## Co5LaSi3 (Cmcm)
r2SCAN results
nearest neighbours (Co–Si): 2.23 Å
nearest neighbours (Co–Co): 2.30 Å
nearest neighbours (La–Si): 3.12 Å

## Sc2S2Te (I4/mmm)
r2SCAN results
volume: 24 Å³/atom

## BiNa4Sb3Te8 (R-3m)
r2SCAN+rVV10 results
field gradient Vzz (Bi): 4.08 ×10²¹ V/m²
field gradient's asymmetry (Bi): 0.00
quadrupole coupling size (Bi): 41.6 MHz
highest NQR line (Bi): 6.94 MHz
field gradient Vzz (Sb): 1.56 ×10²¹ V/m²
field gradient's asymmetry (Sb): 0.26

## rutile GeO2 (P42/mnm), +3.6% shear strain between [001] and [100]
HSE06 results
calculated band gap: 3.8 eV
experiment: unstrained GeO2 (rutile, P42/mnm): band gap 4.68 eV (10 K, optical absorption)

## Zr3Tl2OF12 (R-3m)
r2SCAN results
calculated least direct gap: 4.82 eV
calculated band gap with spin-orbit coupling: 4.74 eV

## Zn5Pd4Ir (P4/mmm)
r2SCAN results
absorption of a small sphere in water (400 to 700 nm): 23 μm²/μm³
absorption of a small sphere in water (700 to 1350 nm): 5.5 μm²/μm³

## AuCuF5 (C2/c)
r2SCAN+rVV10 results
rms displacement along one axis at 298 K (Cu): 0.123 Å
rms displacement along one axis at 298 K (Au): 0.119 Å
rms displacement along one axis at 298 K (F): 0.147 Å

## Pb8Pd8CoNbZr7 (R3m)
r2SCAN results
remark: the magnetic order is undecided
magnetic moment: 0.1 μB/atom

## Pd5SbSe (P4/mmm)
r2SCAN results
volume: 17 Å³/atom

## magnesium boronitride (Mg3BN3) (P63/m)
PBEsol results
hole mass (harmonic mean over directions): 1.969 m_e
shear modulus (Hill average): 90.58 GPa
Young's modulus (Hill average): 222.6 GPa
energy relative to the P4/mmm structure: -55.12 meV/atom
Poisson's ratio (Hill average): 0.229

## Ti2CaSrO6 (100) (I-42m), thickness t = 8.1 Å
r2SCAN results
surface electron affinity: 3.6 eV

## Y3Rh8Zn (R3m)
r2SCAN results
absorption of a small sphere in water (400 to 700 nm): 14 μm²/μm³
absorption of a small sphere in water (700 to 1350 nm): 3.3 μm²/μm³

## Al3GaMg2 (R-3m)
r2SCAN results
interband ε2 (0.5 eV): 103
interband ε2 (0.75 eV): 74
interband ε2 (1 eV): 81
interband ε2 (1.25 eV): 56
interband ε2 (1.5 eV): 38
interband ε2 (2 eV): 30

## CaAu6Zn6 (Immm)
r2SCAN results
calculated band gap: 0.0 eV

## ZrY2Se5 (Cmcm)
r2SCAN+rVV10 results
mean Bader charge (Y): 1.97 e
mean Bader charge (Zr): 2.08 e
mean Bader charge (Se): -1.20 e

## alpha-aluminum(III) oxide (R-3c), defect pair of substitutional carbon on the aluminum site and substitutional hafnium on the aluminum site (C_Al–Hf_Al)
HSE06 results
remark: C_Al–Hf_Al(0) has rearranged away from the named sites; C_Al–Hf_Al(-2) has rearranged away from the named sites
transition level above valence band (0/-2): 5.87 eV
transition level below conduction band (0/-2): 2.24 eV